Experimental results

[experimental] Nb2SB (P63/mmc, Z = 2, 293 K, powder XRD): unit cell volume = 111.3 Å³, or 13.91 Å³ per atom
[experimental] SnPt (P63/mmc, 4 atoms per cell, diffraction): unit cell volume = 79.26 Å³, or 19.81 Å³ per atom
[experimental] LiTaO3 (R3c, hexagonal axes, Z = 6, 298 K, melt Ta/Li ratio 1.000): unit cell volume = 317.1 Å³, or 10.57 Å³ per atom
[experimental] LaCrHO5 (P21/c, Z = 4, diffraction): unit cell volume = 418.6 Å³, or 13.08 Å³ per atom